Computed values

With DFT (PBEsol), we obtain for WPt3 (P4/mmm) a minimum optical phonon frequency ω_min at the Γ point (imaginary modes negative) of 78.30 1/cm, a mean linear thermal expansivity at 300 K of 7.335 ppm/K, an average Grüneisen parameter at 300 K of 2.422, an isobaric heat capacity C_p at T = 300 K of 99.80 J/(mol K) and an absolute entropy at 298.15 K of 152.52 J/(mol K).

With DFT (PBEsol), we obtain for anti-rutile dititanium nitride (Ti2N) a minimum optical phonon frequency ω_min at the Γ point (imaginary modes negative) of 77.92 1/cm, a mean linear thermal expansivity at 300 K of 5.411 ppm/K, an average Grüneisen parameter at 300 K of 1.325, an isobaric heat capacity C_p at T = 300 K of 58.53 J/(mol K) and an absolute entropy at 298.15 K of 51.51 J/(mol K).

Calculations on Sc3SiC (Pm-3m) with DFT (PBEsol) yield a minimum optical phonon frequency ω_min at the Γ point (imaginary modes negative) of 184.5 1/cm, a mean linear thermal expansivity at 300 K of 8.150 ppm/K, an average Grüneisen parameter at 300 K of 1.350, an isobaric heat capacity C_p at T = 300 K of 107.25 J/(mol K) and an absolute entropy at 298.15 K of 117.05 J/(mol K).

With r2SCAN meta-GGA, we obtain for Sc5YN6 (Pmmm) a minimum optical phonon frequency ω_min at the Γ point (imaginary modes negative) of 133.6 1/cm, a mean linear thermal expansivity at 300 K of 8.113 ppm/K, an average Grüneisen parameter at 300 K of 1.851, an isobaric heat capacity C_p at T = 300 K of 234.5 J/(mol K) and an absolute entropy at 298.15 K of 200.5 J/(mol K).

Calculations on ordered RuGa0.5Al0.5 (Fm-3m) with r2SCAN meta-GGA yield a minimum optical phonon frequency ω_min at the Γ point (imaginary modes negative) of 178.7 1/cm, a mean linear thermal expansivity at 300 K of 8.606 ppm/K, an average Grüneisen parameter at 300 K of 2.013, an isobaric heat capacity C_p at T = 300 K of 47.40 J/(mol K) and an absolute entropy at 298.15 K of 57.40 J/(mol K).

Calculations on SnSi3 (Fmm2) with DFT (PBEsol) yield a minimum optical phonon frequency ω_min at the Γ point (imaginary modes negative) of 90.40 1/cm, a mean linear thermal expansivity at 300 K of 2.588 ppm/K, an average Grüneisen parameter at 300 K of 0.370, an isobaric heat capacity C_p at T = 300 K of 85.60 J/(mol K) and an absolute entropy at 298.15 K of 105.28 J/(mol K).

With r2SCAN meta-GGA, we obtain for Zr2CN4 (P-3m1) a minimum optical phonon frequency ω_min at the Γ point (imaginary modes negative) of 150.5 1/cm, a mean linear thermal expansivity at 300 K of 6.036 ppm/K, a linear thermal expansivity normal to the c-axis at 300 K of 6.569 ppm/K, a linear thermal expansivity along c at 300 K of 4.970 ppm/K, an average Grüneisen parameter at 300 K of 1.376 and an isobaric heat capacity C_p at T = 300 K of 119.56 J/(mol K).

Calculations on B3P2Sb (P3m1) with DFT (PBEsol) yield a minimum optical phonon frequency ω_min at the Γ point (imaginary modes negative) of 75.32 1/cm, a mean linear thermal expansivity at 300 K of 2.977 ppm/K, an average Grüneisen parameter at 300 K of 0.621, an isobaric heat capacity C_p at T = 300 K of 98.70 J/(mol K) and an absolute entropy at 298.15 K of 90.60 J/(mol K).

Calculations on AuAgSe4 (P2/c) with r2SCAN meta-GGA yield a minimum optical phonon frequency ω_min at the Γ point (imaginary modes negative) of 45.45 1/cm, a mean linear thermal expansivity at 300 K of 16.16 ppm/K, an average Grüneisen parameter at 300 K of 1.020, an isobaric heat capacity C_p at T = 300 K of 146.04 J/(mol K) and an absolute entropy at 298.15 K of 249.78 J/(mol K).

Calculations on L11 PtPd with DFT (PBEsol) yield a minimum optical phonon frequency ω_min at the Γ point (imaginary modes negative) of 108.2 1/cm, a mean linear thermal expansivity at 300 K of 9.122 ppm/K, a linear thermal expansivity normal to the c-axis at 300 K of 7.941 ppm/K, a linear thermal expansivity along c at 300 K of 11.48 ppm/K, an average Grüneisen parameter at 300 K of 2.414 and an isobaric heat capacity C_p at T = 300 K of 51.22 J/(mol K).

Calculations on In4AsSb3 (P-4m2) with r2SCAN meta-GGA yield a minimum optical phonon frequency ω_min at the Γ point (imaginary modes negative) of 38.16 1/cm, a mean linear thermal expansivity at 300 K of 5.838 ppm/K, an average Grüneisen parameter at 300 K of 0.681, an isobaric heat capacity C_p at T = 300 K of 193.36 J/(mol K) and an absolute entropy at 298.15 K of 339.76 J/(mol K).

Calculations on ordered BeS0.5Se0.5 (I-42d) with r2SCAN meta-GGA yield a minimum optical phonon frequency ω_min at the Γ point (imaginary modes negative) of 166.2 1/cm, a mean linear thermal expansivity at 300 K of 6.399 ppm/K, an average Grüneisen parameter at 300 K of 0.849, an isobaric heat capacity C_p at T = 300 K of 38.22 J/(mol K) and an absolute entropy at 298.15 K of 36.40 J/(mol K).

With r2SCAN meta-GGA, we obtain for hafnium monosilicide (HfSi) (Cmcm) a minimum optical phonon frequency ω_min at the Γ point (imaginary modes negative) of 117.8 1/cm, a mean linear thermal expansivity at 300 K of 7.335 ppm/K, an average Grüneisen parameter at 300 K of 1.639, an isobaric heat capacity C_p at T = 300 K of 44.76 J/(mol K) and an absolute entropy at 298.15 K of 54.04 J/(mol K).

With DFT (PBEsol), we obtain for BaTa2O6 (P-31m) a minimum optical phonon frequency ω_min at the Γ point (imaginary modes negative) of 32.24 1/cm, a mean clamped-ion dielectric constant of 4.048, a mean linear thermal expansivity at 300 K of 4.408 ppm/K, an average Grüneisen parameter at 300 K of 0.531, an isobaric heat capacity C_p at T = 300 K of 173.07 J/(mol K) and an absolute entropy at 298.15 K of 215.91 J/(mol K).

Calculations on SrCaAuSb (F-43m) with r2SCAN meta-GGA yield a minimum optical phonon frequency ω_min at the Γ point (imaginary modes negative) of 45.01 1/cm, a mean linear thermal expansivity at 300 K of 22.33 ppm/K, an average Grüneisen parameter at 300 K of 2.092, an isobaric heat capacity C_p at T = 300 K of 101.84 J/(mol K) and an absolute entropy at 298.15 K of 197.04 J/(mol K).

Calculations on calcium hydride (CaH2) (Fm-3m) with DFT (PBEsol) yield a minimum optical phonon frequency ω_min at the Γ point (imaginary modes negative) of 695.2 1/cm, a mean linear thermal expansivity at 300 K of 12.85 ppm/K, an average Grüneisen parameter at 300 K of 1.068, an isobaric heat capacity C_p at T = 300 K of 39.27 J/(mol K) and an absolute entropy at 298.15 K of 36.15 J/(mol K). In the lab, CaH2 (Pnma) shows a heat capacity of 41 J/(mol K) (298.15 K) and a standard entropy of 41.4 J/(mol K) (298.15 K, assessed standard value).

Calculations on ZrAuAl (F-43m) with PET-OMAD-S (machine-learned potential) yield a minimum optical phonon frequency ω_min at the Γ point (imaginary modes negative) of 193.9 1/cm, a mean linear thermal expansivity at 300 K of 7.969 ppm/K, an average Grüneisen parameter at 300 K of 1.613, an isobaric heat capacity C_p at T = 300 K of 70.38 J/(mol K) and an absolute entropy at 298.15 K of 95.79 J/(mol K).

Calculations on Ca2PCl (R-3m) with PET-OMAD-S (machine-learned potential) yield a minimum optical phonon frequency ω_min at the Γ point (imaginary modes negative) of 93.88 1/cm, a mean linear thermal expansivity at 300 K of 22.64 ppm/K, a linear thermal expansivity normal to the c-axis at 300 K of 21.62 ppm/K, a linear thermal expansivity along c at 300 K of 24.70 ppm/K, an average Grüneisen parameter at 300 K of 1.577 and an isobaric heat capacity C_p at T = 300 K of 96.44 J/(mol K).

With DFT (PBEsol), we obtain for Cu3SbS4 (P-43m) a minimum optical phonon frequency ω_min at the Γ point (imaginary modes negative) of 73.04 1/cm, a mean linear thermal expansivity at 300 K of 7.932 ppm/K, an average Grüneisen parameter at 300 K of 0.962, an isobaric heat capacity C_p at T = 300 K of 186.48 J/(mol K) and an absolute entropy at 298.15 K of 264.72 J/(mol K). In the lab, Cu3SbS4 (I-42m) shows a standard entropy of 298 J/(mol K) (298 K, EMF).

With PET-OMAD-S (machine-learned potential), we obtain for chalcopyrite cadmium germanium phosphide (CdGeP2) a minimum optical phonon frequency ω_min at the Γ point (imaginary modes negative) of 57.88 1/cm, a mean linear thermal expansivity at 300 K of 5.131 ppm/K, an average Grüneisen parameter at 300 K of 0.656, an isobaric heat capacity C_p at T = 300 K of 89.64 J/(mol K) and an absolute entropy at 298.15 K of 123.12 J/(mol K). When CdGeP2 (I-42d) is measured, the linear thermal expansion coefficient is 3.2 10⁻⁶/K (300 K) and the standard entropy is 135.6 J/(mol K).

With DFT (PBEsol), we obtain for BaO (P63/m) a minimum optical phonon frequency ω_min at the Γ point (imaginary modes negative) of 34.93 1/cm, a mean linear thermal expansivity at 300 K of 0.848 ppm/K, an average Grüneisen parameter at 300 K of 0.074, an isobaric heat capacity C_p at T = 300 K of 45.72 J/(mol K) and an absolute entropy at 298.15 K of 70.66 J/(mol K). Experiment gives BaO (Fm-3m) a linear thermal expansion coefficient of 17.8 10⁻⁶/K (mean), a Grüneisen parameter of 1.56 and a heat capacity of 47.3 J/(mol K) (298.15 K). Experiment gives BaO (cubic, Fm-3m) a standard entropy of 70 J/(mol K).

With DFT (PBEsol), we obtain for CrB3 (R-3m) a minimum optical phonon frequency ω_min at the Γ point (imaginary modes negative) of 282.8 1/cm, a mean linear thermal expansivity at 300 K of 2.877 ppm/K, an average Grüneisen parameter at 300 K of 0.702, an isobaric heat capacity C_p at T = 300 K of 58.28 J/(mol K) and an absolute entropy at 298.15 K of 38.880 J/(mol K).

With PET-OMAD-S (machine-learned potential), we obtain for CuPt-ordered GaP0.5As0.5 a minimum optical phonon frequency ω_min at the Γ point (imaginary modes negative) of 64.86 1/cm, a mean linear thermal expansivity at 300 K of 5.590 ppm/K, a linear thermal expansivity normal to the c-axis at 300 K of 8.762 ppm/K, a linear thermal expansivity along c at 300 K of -0.753 ppm/K, an average Grüneisen parameter at 300 K of 0.679 and an isobaric heat capacity C_p at T = 300 K of 45.50 J/(mol K). Experimentally, GaP0.5As0.5 (alloy, F-43m) has a linear thermal expansion coefficient of 5.91 10⁻⁶/K (lattice constant measurements).

With DFT (PBEsol), we obtain for AgTlSe (Pnma) a minimum optical phonon frequency ω_min at the Γ point (imaginary modes negative) of 21.54 1/cm, a mean linear thermal expansivity at 300 K of 25.20 ppm/K, an average Grüneisen parameter at 300 K of 2.290, an isobaric heat capacity C_p at T = 300 K of 77.52 J/(mol K) and an absolute entropy at 298.15 K of 161.37 J/(mol K). Experimentally, AgTlSe (Pnma) has a standard entropy of 173.9 J/(mol K) (298 K, EMF).